LDA predicts that PbSn₅Te₆ [P3̄1m] has an average volume per atom of 31 Å3/atom.
r²SCAN predicts that CaGa₆Mg [Pmm2] has an average volume per atom of 20 Å3/atom.
r²SCAN gives BCCr [Pnma] (without spin polarization) an average volume per atom of 7 Å3/atom.
r²SCAN predicts that CaH₄O₈P₂ [P1̄] has an average volume per atom of 10 Å3/atom. Experimentally, CaH4O8P2 (P-1) has a volume of 10.05 Å³/atom (diffraction).